scheelite-type SrWO4: theory against experiment

### Lattice thermal conductivity at 300 K
| source | value | notes |
|---|---|---|
| PET-OMAD-S (machine-learned potential) | 2.302 W/(m K) | calculated |
| PET-MAD-S 1.6 (machine-learned potential) | 3.042 W/(m K) | calculated |
| GGA-PBEsol | 2.497 W/(m K) | calculated |
| Boltzmann equation in r2SCAN+U | 3.09 W/(m K) | calculated |
| Boltzmann equation in the hybrid HSE06, by the Boltzmann equation in HSE06 | 2.57 W/(m K) | calculated |
| r²SCAN | 3.1 W/(m K) | calculated |
| Boltzmann equation in PET-MAD, on a structure that the potential relaxed and DFT didn't, by the Boltzmann equation in a learned potential | 3.04 W/(m K) | calculated |
| Boltzmann equation in the hybrid HSE06 | 2.57 W/(m K) | calculated |
| PET-OMat-S (machine-learned potential) | 2 W/(m K) | calculated |
| Boltzmann equation in r2SCAN | 3.12 W/(m K) | calculated |
| lab | 3 W/(m K) | thermal conductivity, single crystal, 298 K |

### Entropy at 300 K
| source | value | notes |
|---|---|---|
| r²SCAN | 138.2 J/(K mol SrWO4) | calculated |
| GGA-PBEsol | 141.8 J/(K mol SrWO4) | calculated |
| PET-OMAD-S (machine-learned potential) | 143.9 J/(K mol SrWO4) | calculated |
| lab | 138 J/(mol K) | standard entropy, tetragonal, 298 K |
| lab | 133.9 J/(mol K) | standard entropy, 298 K |
| lab | 138.07 J/(mol K) | standard entropy, 298 K |

### Thermal expansion at 300 K
| source | value | notes |
|---|---|---|
| GGA-PBEsol | 11.75 10⁻⁶/K | calculated |
| r2SCAN, quasi-harmonic to first order | 12 10⁻⁶/K | calculated |
| first-order quasi-harmonic phonons in HSE06 (with r2SCAN's k-mesh correction) | 13.8 10⁻⁶/K | calculated |
| PET-OMAD-S (machine-learned potential) | 11.54 10⁻⁶/K | calculated |
| r²SCAN | 11.8 10⁻⁶/K | calculated |
| fully quasi-harmonic phonons in HSE06 (with r2SCAN's k-mesh correction) | 15 10⁻⁶/K | calculated |
| lab | 13.21 10⁻⁶/K | along c, 303 K, quoted from Deshpande and Suryanarayana |

### Highest zone-center phonon (calculated without LO-TO splitting)
| source | value | notes |
|---|---|---|
| r²SCAN | 933 cm⁻¹ | calculated |
| vdW-DF-cx | 913 cm⁻¹ | calculated |
| BLYP | 883 cm⁻¹ | calculated |
| B3LYP | 933 cm⁻¹ | calculated |
| LDA | 927 cm⁻¹ | calculated |
| PBE0 | 956 cm⁻¹ | calculated |
| HSE | 955 cm⁻¹ | calculated |
| revTPSS | 914 cm⁻¹ | calculated |
| r2SCANh | 951 cm⁻¹ | calculated |
| GGA-PBE | 899 cm⁻¹ | calculated |
| GGA-PBEsol | 912.2 cm⁻¹ | calculated |
| r2SCAN0 | 975 cm⁻¹ | calculated |
| PBE+D3 | 906 cm⁻¹ | calculated |
| HSEsol | 965 cm⁻¹ | calculated |
| lab | 921 cm⁻¹ | room-temperature Raman scattering |

### Heat capacity at 300 K
| source | value | notes |
|---|---|---|
| GGA-PBEsol | 116.6 J/(K mol SrWO4) | calculated |
| PET-OMAD-S (machine-learned potential) | 117 J/(K mol SrWO4) | calculated |
| r2SCAN, quasi-harmonic to first order, at constant pressure, with the electrons' part, if any | 115.8 J/(K mol SrWO4) | calculated |
| first-order quasi-harmonic phonons in HSE06 (with r2SCAN's k-mesh correction) | 115.8 J/(K mol SrWO4) | calculated |
| r²SCAN | 115.7 J/(K mol SrWO4) | calculated |
| lab | 31.413 cal/(mol K) | heat capacity, 298 K |
| lab | 125.5 J/(mol K) | heat capacity, 298 K |

### Pressure slope of the gap
| source | value | notes |
|---|---|---|
| r²SCAN | -3.3 meV/GPa | calculated |
| lab | 3.7 meV/GPa | scheelite, direct gap |